Ba8In8O19 [Cm], C on O's site, site 4b at 0.28 0.39 0.22, in the growth that favours it most
functional: r2SCAN with HSE06 band edges
formation energy with Fermi level at valence band top (charge +1): 2.90 eV
formation energy with Fermi level at valence band top (charge 0): 4.86 eV
formation energy with Fermi level at valence band top (charge -1): 7.12 eV

SrAu2ZnSn [No. 119]
functional: r2SCAN meta-GGA
remark: metallic, and in good metals electrons carry most of the heat
electronic thermal conductivity by Wiedemann Franz at 300 K: 24 W/(m K)
bulk over shear modulus: 3.80
longitudinal sound speed: 3.20 km/s
transverse sound speed: 1.41 km/s
mean sound speed: 1.59 km/s
Debye temperature: 166 K
minimum lattice thermal conductivity: 0.41 W/(m K)

La2Pd5Si [No. 107]
functional: r2SCAN meta-GGA
field gradient Vzz (La): 12.0 ×10²¹ V/m²
field gradient's asymmetry (La): 0.25
quadrupole coupling size (La): 59.8 MHz
highest NQR line (La): 12.7 MHz
field gradient Vzz (Si): 2.86 ×10²¹ V/m²
field gradient's asymmetry (Si): 0.00

RbDyS2 [No. 166], Dy-site Mg, Δμ at the growth limit of lowest defect ΔHf
functional: r2SCAN+rVV10 with HSE06 band edges
formation energy with Fermi level in mid gap: 0.35 eV

calcium scandate [No. 227]
functional: r2SCAN shifted to the HSE06 gap
onset of direct absorption at 10 per μm: 6.13 eV
direct absorption at 589 nm: 0.00 per μm
efficiency of an ideal solar cell 0.5 μm thick by direct absorption: 0.0 %

MgTi4N5 [No. 87]
functional: r2SCAN meta-GGA
bulk modulus: 272 GPa

NiIrSe6 [P-1]
functional: r2SCAN meta-GGA
theoretical least direct gap: 0.44 eV
theoretical band gap with spin-orbit coupling: 0.19 eV

Ra2N2H [No. 15]
functional: r2SCAN meta-GGA
energy above hull: 45 meV/atom
cohesive energy: 3.47 eV/atom
density: 7.05 g/cm³
formation energy with spin-orbit coupling: -0.499 eV/atom

Y2CH [No. 166]
functional: DFT (PBEsol)
formation energy: -0.5 eV per atom

La3IrPt2 [No. 12]
functional: HSE12s
density of states within about 0.4 eV of the Fermi level: 0.502 states/eV per atom

HfZrO4 [Pc], W on Hf's site, an ordered alloy
functional: r2SCAN meta-GGA
remark: some electrons of W_Hf(-3) may be the host's own
transition level above valence band (-1/-3): 4.14 eV

double perovskite barium magnesium tungstate, O-site N
functional: r2SCAN with HSE06 band edges
zero phonon line (electron capture at charge 0): 2.64 eV
relaxation energy (electron capture at charge 0): 1.37 eV
mean phonon energy (electron capture at charge 0): 56 meV
lower bound on the Huang Rhys factor (electron capture at charge 0): 24.6
classical barrier to nonradiative capture (electron capture at charge 0): 0.29 eV
emission peak if radiative (electron capture at charge 0): 1.27 eV

lithium orthotantalate [No. 217]
functional: PBEsol0
theoretical band gap: 6.8 eV
measured: Li3TaO4 (alloy, Fm-3m): band gap = 4.65 eV

AgIn2Te3I [No. 8]
functional: r2SCAN+rVV10
formation energy: -0.4 eV per atom

Ta5WMo6(001) [No. 71], 20.3 Å thick
functional: DFT (PBEsol)
density of states within about 0.2 eV of the Fermi level: 0.668 states/eV per atom

LiCa3PtO6 [No. 167]
functional: r2SCAN meta-GGA
nearest neighbours (Pt–O): 1.98 Å
nearest neighbours (Li–O): 2.22 Å
nearest neighbours (Ca–O): 2.31 Å

vulcanite CuTe [Pmmn]
functional: HSE06 hybrid DFT
theoretical band gap: 0.0 eV

struvite-type RbMgAsO4·6H2O
functional: r2SCAN+rVV10
mean Bader basin volume (Rb): 29.1 Å³
mean Bader basin volume (Mg): 4.7 Å³
mean Bader basin volume (H): 1.6 Å³
mean Bader basin volume (As): 8.0 Å³
mean Bader basin volume (O): 17.9 Å³

bilayer with HfS2 on top of MgAl2Se4
functional: HSE06 with r2SCAN's spin-orbit shift
theoretical lower sheet's gap: 2.101 eV
theoretical upper sheet's gap: 2.007 eV

film of Cu(110) (Fm-3m) on SrS(100) (Fm-3m), fit 2
functional: r2SCAN+rVV10 with HSE06 band edges
remark: this method failed a lab check: a barrier's change between two metals on one substrate
electron barrier: 0.779 eV
hole barrier: 2.64 eV

CaAg2Zn2 [No. 139]
functional: SG4
density of states within about 0.2 eV of the Fermi level: 0.442 states/eV per atom
shear modulus (Hill average): 19.01 GPa
Young's modulus (Hill average): 52.07 GPa
elastic constant C11: 72.04 GPa
elastic constant C12: 57.19 GPa
elastic constant C13: 64.68 GPa

Be3MgCd2Se6 [No. 5]
functional: TM
mean electron effective mass: 0.20 electron masses

PZT 50/50(001) [No. 99]
functional: r2SCAN meta-GGA
surface energy: 0.7 J/m²

a-As14Sn11Te75
functional: r2SCAN+rVV10
remark: a learned potential made the glass
harmonic heat capacity (500 K): 0.207 J/(g K)
harmonic heat capacity (600 K): 0.208 J/(g K)

BiSb3Te3S3 [No. 8], negative charge carriers (e⁻)
functional: r2SCAN + SOC
remark: The undoped crystal's own electrons and holes change the coefficient by 10 μV/K or more up to 10¹⁹ per cm³ at 600 K and up to 10¹⁹ at 900 K, and the second set's often at heavier doping and lower temperature too. Those values hang on the gap, and on giving electrons and holes the same relaxation time. r2SCAN usually makes a gap too narrow. HSE06 gives these bands a gap of 0.27 eV
highest power factor over relaxation time (with a coefficient of at least 100 microvolt per K, 300 K): 2.0 ×10¹⁰ W/(m K² s)
highest power factor over relaxation time (with a coefficient of at least 100 microvolt per K, 600 K): 7.5 ×10¹⁰ W/(m K² s)
highest power factor over relaxation time (with a coefficient of at least 100 microvolt per K, 900 K): 25 ×10¹⁰ W/(m K² s)

ZnRhF6 [No. 163]
functional: r2SCAN meta-GGA
nearest neighbours (Rh–F): 1.92 Å
nearest neighbours (Zn–F): 2.02 Å

Cu3TiTe2Se2 [No. 35]
functional: r2SCAN meta-GGA
colour CIELAB (L*): 65
colour CIELAB (a*): -9
colour CIELAB (b*): 3
colour CIELAB (C*): 10

CuPtPS2 [No. 36]
functional: r2SCAN meta-GGA
mean electron effective mass: 0.51 electron masses

Ba3FeUSe6 [R-3c]
functional: r2SCAN+rVV10
energy above hull: 0.0 meV/atom
cohesive energy: 4.92 eV/atom
density: 6.23 g/cm³
formation energy with spin-orbit coupling: -1.840 eV/atom

Al2SnO5 [Cmcm]
functional: r2SCAN meta-GGA
electrons per atom (filled shells, O 2p): 5.1
band centre from the valence band top (filled shells, O 2p): -2.23 eV

CaY [P4/nmm]
functional: r2SCAN meta-GGA
magnetisation: 0.068 T
spin polarisation at Fermi level: -40 %

Ti3Ga2 [No. 139]
functional: r2SCAN meta-GGA
largest atomic moment: 0.70 μB
magnetisation: 0.00 T
size of the spin polarisation at Fermi level: 0.00 %
lead of parallel spins over the best other order: -33 meV per magnetic atom